At the DFT (PBE) level, NiAs2O6 (P-31m) shows a calculated density of 5.56 g/cm³, an energy above the lowest-energy combination of other phases of -30 meV/atom and a cohesive energy of 4.31 eV per atom. At the r2SCAN+rVV10 level, monoclinic calcium bromide iodide (P2_1/c) shows a calculated bandgap energy of 4.16 eV. At the r2SCAN meta-GGA level, cubic K3Cr4F12 (Im-3m) shows a calculated density of 3.44 g/cm³, an energy above the lowest-energy combination of other phases of 37 meV/atom, a cohesive energy of 4.37 eV per atom and a DOS at E_F of 0.17 per eV per atom. At the r2SCAN+rVV10 level, orthorhombic Sb(NH2)Se (Immm) shows a cell volume per atom of 16.4 Å³/atom. At the r2SCAN meta-GGA level, rhombohedral Li4B3N3Se2 (R32) shows a K_0 of 56 GPa. At the r2SCAN meta-GGA level, hexagonal Li5MnN2 (P6/mmm) (remark: the magnetic order is undecided) shows a max. atomic moment of 3.29 Bohr magnetons, a μ_0M of 0.00 T, a Fermi-level spin polarization magnitude of 0.0 % and an E(lowest non-FM order) − E(FM) of -0.5 meV per magnetic atom. At the DFT-LDA level, tetragonal calcium titanate (P4mm) shows a calculated bandgap energy of 2.10 eV. In experiments on CaTiO3 (orthorhombic perovskite, Pnma), the band gap is 3.5 eV. At the DFT (PBEsol) level, Cd2BeSe3 (I-4m2) (remark: doubtful) shows an average ε_∞ of 7.421 and a directionally averaged long-wavelength refractive index of 2.724. At the DFT (PBEsol) level, wurtzite AlN (P63mc) (remark: without LO-TO splitting) shows a highest Γ-point phonon frequency of 715 cm-1. When AlN (F-43m) is measured, the highest zone-centre phonon is 646 cm⁻¹ (film, infrared spectroscopic ellipsometry). At the PET-OMAD-S+D3(BJ) (machine-learned potential) level, an ultrathin sheet of rhombohedral cadmium chloride (R-3m) (2 ML) shows a cleaving energy of 0.29 J/m2. According to r2SCAN meta-GGA, orthorhombic sodium thiosulphate (Cmc2_1) has a cell volume per atom of 15.5 Å³/atom. As measured, Na2S2O3 (P21/c) has a volume of 15.81 Å³/atom (diffraction). At the r2SCAN meta-GGA level, orthorhombic LiNbN2 (Pmma) shows a magnetic moment per atom of 0.00 μ_B/atom. At the r2SCAN meta-GGA level, orthorhombic Y3Fe2AlSi2 (Cmcm) shows a magnetic moment per atom of 0.00 μ_B/atom. At the PW91 level, cubic RuCuAl(110) surface (F-43m) (9.9 Å thick film) shows a work function of 3.66 eV. At the PET-OMAD-S (machine-learned potential) level, trigonal CaCd2P2 (P-3m1) shows a K_0 of 61 GPa. According to r2SCAN+rVV10, ferroelectric sodium nitrite has a cell volume per atom of 12.6 Å³/atom. When NaNO2 (Imm2) is measured, the volume is 13.92 Å³/atom (diffraction).